monoclinic potassium copper thorium telluride K₂Cu₂ThTe₄ (space group C2/m); r2SCAN+rVV10; hole eff. mass (b direction) 0.26 m_e; hole effective mass along the a axis 1.6 m_e; effective mass of holes along c* 34 m_e
ThMnSiTe (space group Pmmn); r2SCAN+rVV10; magnetization M 0.00 μB per atom
YNi4As (space group Cmmm); DFT-r2SCAN; yttrium 4d density of states at the Fermi energy per eV per yttrium atom 0.47; nickel 3d density of states at the Fermi energy per eV per nickel atom 0.68; arsenic 4s density of states at the Fermi energy per eV per arsenic atom 0.048; arsenic 4p density of states at the Fermi energy per eV per arsenic atom 0.33
triclinic KCu(SO₄)₂ (space group P1̄); DFT-r2SCAN; n-type DOS effective mass 15 m_e; conduction-band effective DOS at room temperature 1.5e+21 per cm³; hole effective mass 6.8 m_e; effective hole mass for density of states calculations 10 m_e; effective density of states at the valence band edge at room temperature 8.3e+20 per cm³; energy separation between the two highest valence bands 0.07 eV
tetragonal Sc₂Pd₄ZnGa intermetallic (space group P4/mmm); r2SCAN+rVV10; density of states within about 0.2 eV of the Fermi energy 0.510 states/eV per atom
tetragonal KAg₂PO₄ (space group I4̄2m); DFT-HSE06; calculated band-gap energy 2.51 eV
FrRuF6 (space group R-3m), (11-20) surface, 12.2 Å film; DFT-HSE06; surface electron affinity χ 5.82 eV
BaAl2GeS6 (space group P1); G₀W₀@r2SCAN, before the exciton; one-shot GW bandgap before subtracting the exciton binding energy 4.62 eV
Ba3InS4Cl (space group I4/mcm); HSE06+D3; lattice parameter a 8.217 Å; c 14.277 Å [measured: a = 8.361, c = 14.381 Å (296 K, diffraction)]
Sc6RuZn3 (space group P21/m); DFT-r2SCAN; scandium 3d density of states at the Fermi energy per eV per scandium atom 0.50; ruthenium 4d density of states at the Fermi energy per eV per ruthenium atom 0.096; zinc 3d density of states at the Fermi energy per eV per zinc atom 0.011
olivine Mn₂GeS₄, temp. 300 K; DFT-r2SCAN; lattice thermal conductivity along the a axis within a single 100 nm grain 1.2 W/m·K; phonon thermal conductivity in the b direction inside one 100 nm grain 1.7 W/m·K; single-grain lattice thermal conductivity κl (c axis, 100 nm grain) 2.0 W/m·K
LiGdSi2N4 (space group I-4); r2SCAN+U, at the ground state's structure; estimated depth of the Ce³⁺ 5d level below the conduction band edge 0.73 eV
lautite (CuAsS), free carriers (electrons); HSE06 + spin-orbit coupling; Seebeck coefficient at room temperature and a carrier concentration of 1e+18 cm⁻³ -443 μV/K; Seebeck coefficient at room temperature and a carrier concentration of 1e+19 cm⁻³ -258 μV/K; Seebeck coefficient at room temperature and a carrier concentration of 1e+20 cm⁻³ -132 μV/K; Seebeck coefficient at room temperature and a carrier concentration of 1e+21 cm⁻³ -35 μV/K
tetragonal BaCaMg intermetallic (space group I4mm), +1% (110) biaxial strain; DFT-HSE06; wavenumber of the lowest-lying optical phonon at the Brillouin zone centre (negative if imaginary) 83.51 cm-1
tetragonal MgPdCu₂ intermetallic (space group P4/mmm); DFT-r2SCAN; calculated band-gap energy 0.00 eV
Mg2NH (space group I41/amd); DFT-r2SCAN; mh (∥ ab) 2.9 m_e; mh* along c 1.4 m_e